Q: What does mBEEF give for ordered W0.5Mo0.5O3 in R3m, no. 160 (uniaxial [0001] strain of -1%)?
A: The E(ε) − E(0) is 0.706 meV per atom and the uniaxial stress (tension positive) is -1.372 GPa.

Task: estimate the PBEsol+DMFT at 600 K with a fixed double counting result for A15 NiV3.
Answer: magnetic-ion PDOS normalized to the total DOS at the poorer DMFT gap edge (0 when the gap is absent or determined by a wide band) 0.00 %

As measured, S2W (P63/mmc) has a thermal conductivity of 124 W/(m K) (in the basal plane, 295 K) and a thermal conductivity of 2.9 W/(m K) (along c, 295 K, frequency-domain thermoreflectance).
Task: estimate the r2SCAN+rVV10 result for 3R-S2W (300 K).
Answer: κph ∥ a 200 W m⁻¹ K⁻¹, κph ∥ b 200 W m⁻¹ K⁻¹ and lattice thermal conductivity along the c axis 3.0 W m⁻¹ K⁻¹

Task: estimate the r2SCAN result for Mg3N3OTa in R3m, no. 160.
Answer: hydrostatic piezoelectric strain constant 13.5 pC/N, algebraically smallest principal piezoelectric strain constant under a polar-axis field 4.2 pC/N, max. piezoelectric shear coefficient d_shear 96.4 pC/N and maximum thickness-shear mode (TSM) coupling k² 55.8 %

Task: estimate the r2SCAN result for MnNi3 in Pmmm, no. 47.
Answer: ρλ along the worst axis 11.7 ×10⁻¹⁶ Ω m² and transport spin polarization 58 %

Q: What does r2SCAN give for ordered CuIn0.5Al0.5Se2 in I-4, no. 82?
A: The rms displacement of Se along c at 298 K is 0.101 Å and the root-mean-square displacement of selenium perpendicular to the c axis at 298 K is 0.100 Å.

Task: estimate the TM result for the neutral point defect V_Sc in O6ScY3 in Cmc2_1, no. 36 (supercell size: 40 atoms).
Answer: net magnetic moment of the simulation cell (spin only) 3.001 Bohr magnetons and maximum atom-resolved spin moment 0.589 Bohr magnetons

Task: estimate the r2SCAN result for Ga3Hf4Zn in Pmm2, no. 25.
Answer: 5d-projected electron count per Hf site in the occupied bands 3.1, occupied Hf 5d band center relative to the Fermi level -1.74 eV, 3d-projected electron count per Zn site in the occupied bands 9.9, occupied Zn 3d band center relative to the Fermi level -7.27 eV, 4s-projected electron count per Ga site in the occupied bands 1.1 and occupied Ga 4s band center relative to the Fermi level -6.90 eV

Q: What does HISS give for Mn4Rh4Ir3PtSi4 in P-43m?
A: The calculated VBM–CBM gap is 0.00 eV.

Task: estimate the HSE06+SOC result for electron carriers in Ag3O4Sb in P4_122, no. 91.
Answer: Seebeck coefficient S at T = 600 K and doping concentration 1e+18 cm⁻³ -450 μV K⁻¹, Seebeck coefficient S at T = 600 K and doping concentration 1e+19 cm⁻³ -257 μV K⁻¹ and Seebeck coefficient S at T = 600 K and doping concentration 1e+20 cm⁻³ -95 μV K⁻¹

Q: What does r2SCAN give for a statistically disordered mixed crystal of CdxMg1−xCN2 (x = 0.5) in R-3m, no. 166?
A: The alloy mixing energy E_mix is 7.9 meV per atom, the mixing enthalpy interaction parameter is 0.126 eV per shared site, the density is 3.75 g/cm³ and the volume in excess of the Vegard's law prediction is 0.1 %.

Q: What does HSE06 give for Gd3GaC in Pm-3m?
A: The mean atomic volume is 23.9 Å3/atom.

Q: What does r2SCAN give for CaCu5-type GdFe5 in P6/mmm?
A: The elastic constant C11 is 179 GPa, the elastic constant C12 is 68.7 GPa, the elastic constant C13 is 84.5 GPa, the elastic constant C33 is 229 GPa and the elastic constant C44 is 72.8 GPa.

Task: estimate the r2SCAN+U result for CrMoO12V3 in C2, no. 5.
Answer: density 4.09 g/cm³ and energy relative to the most stable decomposition products 44 meV per atom

Q: What does r2SCAN+U give for tetragonal O5PV2?
A: The average Bader volume of V is 9.0 Å³, the average Bader volume of P is 2.7 Å³ and the average Bader volume of O is 13.9 Å³.

Task: estimate the r2SCAN result for AuCoV6 in Pm-3, no. 200.
Answer: absorptive part of the interband relative permittivity at 0.5 eV 108, absorptive part of the interband relative permittivity at 0.75 eV 78, absorptive part of the interband relative permittivity at 1 eV 61, absorptive part of the interband relative permittivity at 1.25 eV 55, absorptive part of the interband relative permittivity at 1.5 eV 50 and absorptive part of the interband relative permittivity at 2 eV 35

Q: What does r2SCAN give for Ag6Au2Pd3 in P-1, no. 2?
A: The mean atomic volume is 16.6 Å3/atom.

Q: What does HSEsol give for K2AlH5 in P4/mmm?
A: The ΔEf is -0.30 eV atom⁻¹.

Q: What does HSE06 give for BiO9P3 in C222_1, no. 20?
A: The calculated VBM–CBM gap is 6.46 eV.

Q: What does r2SCAN give for AsGdO3 in P2_1/c, no. 14?
A: The 4p-projected electron count per As site in the occupied bands is 1.7, the occupied As 4p band center relative to the valence band maximum is -4.44 eV, the 2p-projected electron count per O site in the occupied bands is 4.9 and the occupied O 2p band center relative to the valence band maximum is -3.33 eV.

Task: estimate the r2SCAN+rVV10 result for Nb3Ge(110) on top of Ba3MgNb2O9(11-20).
Answer: shortest interatomic distance across the interface 2.07 Å and dipole-induced potential shift at the interface 0.73 eV

Q: What does r2SCAN give for Sc6Au2CO in Fm-3m?
A: The intensity reflection coefficient at 450 nm is 43 %, the intensity reflection coefficient at 550 nm is 43 %, the intensity reflection coefficient at 633 nm is 45 % and the intensity reflection coefficient at 650 nm is 44 %.

Task: estimate the r2SCAN result for Hg substituting for Ga (site 2 of 3) in Ca2Ir3ZnGa4 in P-4m2 (1 in 16).
Answer: lattice constant a 4.099 Å, c-axis lattice parameter 10.90 Å, ⟨dNN⟩ (dopant site, 4-fold coordination) 2.699 Å and relative change in mean atomic volume 0.851 %

Q: What does PBEsol give for Ba2AgSbO6 in I4/m (-1.2% uniaxial strain along [001])?
A: The effective mass of electrons is 1.99 m_e.